Calculated properties

crystal  symmetry  case  method  remark  result  expt.
D03-ordered triiron aluminide  -  -  vdW-DF2  -  lattice constant a 5.840 angstrom  a = 5.792 Å (BiF3 type (D03))
YZrRuIr  P4mm, No. 99  -  DFT (r2SCAN)  -  ρ × λ (worst axis) 26.1 ×10⁻¹⁶ Ω m²  -
ε-Fe2N-type tungsten semicarbide  -  -  DFT (r2SCAN)  metallic, and in good metals electrons carry most of the heat  Wiedemann–Franz estimate of κe at T = 300 K 16 W/m·K; K/μ 2.05; P-wave velocity VP 5.89 km/s; shear wave velocity 3.20 km/s; mean sound speed 3.57 km/s; Debye temperature TD 458 K; minimum lattice thermal conductivity κ_min 1.3 W/m·K  W2C (phase not stated): Debye temperature 330 K
D019 Fe3Ga  P6_3/mmc, No. 194  biaxially strained by +1.6% in the (10-10) plane, cell otherwise fixed  hybrid DFT (HSE06)  -  density of states N(E) averaged over approximately EF ± 0.2 eV 0.398 states/eV per atom; spin polarization P close to the Fermi level -27.88 %; largest atomic spin magnetic moment 3.137 Bohr magnetons  unstrained Fe3Ga (Fm-3m): ordered moment 1.7 μB (for Fe)
La3Zr5Ta2  Pmmn, No. 59  -  DFT (r2SCAN)  -  volume per atom 25.6 A^3/atom  -
Ni9IrGe2  P4/mmm, No. 123  -  r2SCAN + spin-orbit coupling  -  spin contribution to the magnetization 0.38 T  -
MgZr4O9  C2/m, No. 12  -  DFT (r2SCAN)  -  static εr 17.8  -
ScGaAl2O6  C2/c, No. 15  -  DFT (r2SCAN)  -  specific heat cv at 298 K 0.651 J/g·K  -
ordered Ba0.8Sr0.2Zn  P4/mmm, No. 123  -  r2SCAN+SOC  doubtful: it includes the strain energy of another functional's geometry  E_f -0.15 eV atom⁻¹  -
magnesium hexafluorostannate  Fm-3m, No. 225  -  HSE06+BSE  -  Eb^exc of the direct-exciton ground state 2.642 eV; lowest dipole-allowed exciton energy 5.601 eV; refractive index at λ = 589 nm from the Bethe–Salpeter equation 1.431  -
NaClF  I4/mmm, No. 139  (110)-plane biaxial strain: +0.8%  PBEsol+D3(BJ)  -  orientationally averaged effective hole mass (harmonic average) 1.799 m_e  -
TiTa3(PO4)6  P1, No. 1  -  r2SCAN+U  -  magnetic moment 0.03 μB/atom  -
CeAg3Bi2  P-3m1  -  DFT (PBEsol)  -  E_f -0.18 eV atom⁻¹  -
Ag2NbVS4  P-6m2, No. 187  -  DFT (r2SCAN)  -  bulk modulus B0 84 GPa  -
Mn2Pd8Al  C2/m, No. 12  -  DFT (r2SCAN)  -  unsigned quadrupole coupling constant (QCC) of Al 2.74 MHz; highest ν_NQR(Al) 0.778 MHz  -
Sc2Ni2Rh4C  I4/mmm, No. 139  -  DFT (r2SCAN)  -  interband contribution to ε2 at 0.5 eV 39; interband contribution to ε2 at 0.75 eV 26; interband contribution to ε2 at 1 eV 20; interband contribution to ε2 at 1.25 eV 29; interband contribution to ε2 at 1.5 eV 32; interband contribution to ε2 at 2 eV 28  -